First-principles data

CaZrGeO5 (P-1) / r2SCAN meta-GGA / mean atomic volume 13 Å^3/atom
BBe2CuS4 (I-42m) / HSE06 hybrid DFT / mean atomic volume 14 Å^3/atom
V2W intermetallic (C2/m) / HSE06 hybrid DFT / mean atomic volume 14 Å^3/atom
AuCl2CsIRb3 (Pm) / MACE-MPA-0+D3(BJ) (machine-learned potential) / mean atomic volume 41 Å^3/atom
Li3CaGa2 intermetallic (C2/m) / r2SCAN meta-GGA / mean atomic volume 19 Å^3/atom
Yb2Ni12P7 (ytterbium nickel phosphide) (P-6) / r2SCAN meta-GGA / mean atomic volume 12 Å^3/atom; vs observed: volume 12.36 Å³/atom (diffraction)
ordered Cd0.8Zn0.2Se0.2Te0.8 (I-4m2) / PET-OMAD-S (machine-learned potential) / mean atomic volume 32 Å^3/atom
GeNi2SiY (P4/nmm), 1/1 superlattice / MACE-MPA-0 (machine-learned potential) / mean atomic volume 16 Å^3/atom
LaCuAu2 intermetallic (Cmcm) / PET-MAD-S 1.6 (machine-learned potential) / mean atomic volume 21 Å^3/atom
Mn3Fe(PO4)4 (Cm) / r2SCAN+U / mean atomic volume 11 Å^3/atom
ordered CoGa0.8Al0.2 (P4/mmm) / r2SCAN meta-GGA / mean atomic volume 12 Å^3/atom
CaZn2 (Imma) / r2SCAN meta-GGA / mean atomic volume 21 Å^3/atom
C7H3F2As (P2_1/m), at 2 GPa / vdW-DF2 / mean atomic volume 12 Å^3/atom
AsB3InSb3 (P3m1) / PET-MAD-S 1.6 (machine-learned potential) / mean atomic volume 21 Å^3/atom
rutile-type O2Ru, uniaxial strain ∥ [100]: +1.5% / mBEEF / mean atomic volume 10 Å^3/atom; vs observed: unstrained O2Ru (P42/mnm): volume 10.45 Å³/atom (diffraction)
Sr (P63/mmc) / r2SCAN meta-GGA / mean atomic volume 57 Å^3/atom; vs observed: Sr (Fm-3m): volume 56.32 Å³/atom (diffraction)
C18H20N6O10 (C2) / r2SCAN+rVV10 / mean atomic volume 9 Å^3/atom
La3Ir3Si7 (Amm2) / r2SCAN meta-GGA / mean atomic volume 19 Å^3/atom
NaLi3ZrSe4 (sodium lithium zirconium selenide) (P-43m) / GGA-PBEsol / mean atomic volume 27 Å^3/atom
ordered Ga0.5Al0.5Sb (R3m), at 4 GPa / GGA-PBEsol / mean atomic volume 27 Å^3/atom
Ti2S (titanium sulfide) (P6_3/mmc) / LAK / mean atomic volume 17 Å^3/atom; vs observed: Ti2S (Pnnm): volume 14.72 Å³/atom (diffraction)
Cs2Ga2Bi2O (cesium gallium bismuth oxide) (C2/m) / r2SCAN meta-GGA / mean atomic volume 32 Å^3/atom
NiInPaS3 (nickel indium protactinium sulfide) (Cmcm) / r2SCAN meta-GGA / mean atomic volume 23 Å^3/atom
BaCdLaNbO6 (P1) / r2SCAN meta-GGA / mean atomic volume 14 Å^3/atom